## titanium(IV) sulfate [C2/m, monoclinic]
DFT-HSE06 results
computed minimum direct band gap: 3.96 eV
computed band gap with SOC: 3.92 eV

## Ag1 F6 Ir1 Sr1 [P-31c, trigonal]
DFT-r2SCAN results
me* in the ab plane: 0.60 mₑ
conduction-band effective mass along c: 0.64 mₑ

## PrCm5N6 [C2/m, monoclinic]
DFT-r2SCAN results
E_f: -1.55 eV per atom

## hexagonal WC(10-10) grown on cubic BaO(100)
r2SCAN+rVV10 results
shortest nearest-neighbour distance across the interface: 3.12 angstrom
dipole-induced potential shift at the interface: 2.07 eV

## Fe2 Ir1 Ni3 [P2_1/m, monoclinic]
r2SCAN + spin-orbit coupling results
magnetic anisotropy constant K: 2.74 MJ/m³
magnetocrystalline energy: 0.24 meV per magnetic atom
anisotropy field: 4.6 T
magnetic hardness parameter √(K/(μ₀M_s²)): 1.23
upper bound on (BH)_max: 450 kJ/m³
spin contribution to the magnetization: 1.50 T

## silicon diselenide [I4/mcm, tetragonal], Si_Se center
DFT-HSE06 results
remark: further charges may be stable
(0/−1) level relative to the valence band maximum: 1.73 eV
(0/−1) level's depth below the conduction band minimum: 0.77 eV

## pentabismuth heptaoxide nitrate [P2_1/c, monoclinic], self-localized electron
DFT-r2SCAN results
energy gain of the trapped state over the delocalized state: 1.01 eV
level position below the CBM: 2.43 eV
distortion energy E_dist: 1.42 eV

## Cd2 Hg1 S1 Se2 [Cmc2_1, orthorhombic]
r2SCAN + spin-orbit coupling results
r2SCAN band gap with spin-orbit coupling: 0.64 eV

## Co1 Ir1 Mn4 Si2 [P-4m2, tetragonal]
DFT-r2SCAN results
ħω_p: 2.74 eV
rms electron group velocity at EF: 2.43 ×10⁵ m/s
figure of merit ρ0λ: 18.6 ×10⁻¹⁶ Ω m²
minimum unscreened plasma frequency: 1.46 eV
max. plasma freq.: 3.20 eV
product of bulk resistivity and mean free path (ρ0λ) along the optimal axis: 14.3 ×10⁻¹⁶ Ω m²

## purple plague (AuAl2) [Fm-3m], (100) surface
DFT-r2SCAN results
vacuum work function: 4.53 eV

## V2MoAu [P4/mmm]
DFT-r2SCAN results
lowest optical phonon frequency at Γ (imaginary shown as negative): 116.3 cm-1

## high-pressure clinoenstatite (magnesium metasilicate) [C2/c, monoclinic], P = 2 GPa
PET-MAD-S 1.6 (machine-learned potential) results
cell volume per atom: 9.9 A^3/atom
experiment: MgSiO3 (Pbca) at ambient pressure: volume = 10.42 Å³/atom (diffraction)